Y2ScSb3 (C2/m, No. 12)
functional: r2SCAN+rVV10
heat of formation: -1.30 eV/atom

(110)-oriented VRuRhZn surface (F-43m, No. 216), 6.3 Å thick layer
functional: HSE
remark: doubtful: it includes the strain energy of another functional's geometry
surface energy σ: 2.66 J m-2

BaSrPdMg (R3m, No. 160)
functional: GGA-PBEsol
intrinsic resistivity at 300 K: 43.5 micro-ohm cm

AuInTe2 (I-42m, No. 121)
functional: r2SCAN+rVV10
vibrational free energy F_vib at T = 50 K: 16 meV/atom
vibrational free energy F_vib at T = 100 K: 7 meV/atom
vibrational free energy F_vib at T = 200 K: -27 meV/atom
vibrational free energy F_vib at T = 298 K: -72 meV/atom
vibrational free energy F_vib at T = 600 K: -256 meV/atom
vibrational free energy F_vib at T = 1000 K: -559 meV/atom

Cs4PbMg3F12 (R-3m, No. 166)
functional: r²SCAN
electron effective mass mn* (density of states): 1.2 m_0
effective conduction band density of states (300 K): 3.2e+19 cm⁻³
gap to the next-higher conduction band: 0.35 eV
effective mass (holes): 5.7 m_0
density of states effective mass of holes: 10 m_0
effective density of states at the valence band edge at 300 K: 8e+20 cm⁻³

SrCaTiO4 (I4mm, No. 107)
functional: r²SCAN
dNN(Ti–O): 1.92 Å
dNN(Ca–O): 2.33 Å
dNN(Sr–O): 2.38 Å

(001)-oriented Ca2AgGaN surface (P21/m, No. 11), 7.4 Å thick layer
functional: r²SCAN
density of states N(E) averaged over approximately EF ± 0.2 eV: 0.289 states/eV per atom

Ta2W (Cmcm, No. 63)
functional: r²SCAN
interband part of Im ε(ω) at a photon energy of 3 eV: 17
interband part of Im ε(ω) at a photon energy of 5 eV: 17

Y3IrAg2 (P-3m1, No. 164)
functional: r²SCAN
stiffness matrix element C11: 138 GPa
stiffness matrix element C12: 78.0 GPa
stiffness matrix element C13: 64.9 GPa
stiffness matrix element C33: 139 GPa
stiffness matrix element C44: 33.5 GPa
stiffness matrix element C14: 0.7 GPa

Y3CuTe2 (C2/m, No. 12)
functional: r2SCAN+rVV10
perceptual lightness L*: 58
CIELAB a*: 4
colour coordinate b*: -8
C* value in CIELAB color space: 9

kyawthuite (BiSbO4)
functional: revPBE+D3
highest phonon frequency as q → 0 including the nonanalytic term: 727 cm⁻¹

Hg2InF8 (C2/m)
functional: r2SCAN with spin–orbit coupling
magnetic anisotropy energy density: 0.78 MJ/m³
magnetocrystalline anisotropy energy: 0.39 meV per magnetic atom
spin contribution to the magnetization: 0.07 T

WMoPd4 (P4/mmm, No. 123)
functional: PET-OMAD-S (machine-learned potential)
C44: 115.8 GPa
Poisson's ratio (Hill): 0.309
polycrystalline longitudinal elastic wave velocity vl: 5.144 km/s
speed of sound (shear waves, polycrystal): 2.703 km/s
ΘD (elastic): 366.9 K

Mn2TaGa (Fm-3m, No. 225)
functional: r²SCAN
reflectance trough wavelength: 520 nm
reflectivity at the bottom of the spectral dip: 45 %

MgTiCu4 (P4/mmm, No. 123)
functional: r²SCAN
average volume per atom: 13.5 Å³/atom

1T-IrTe2
functional: r2SCAN+rVV10
average volume per atom: 24.4 Å³/atom
measured: IrTe2 (C2): volume 23.77 Å³/atom (100 K, diffraction)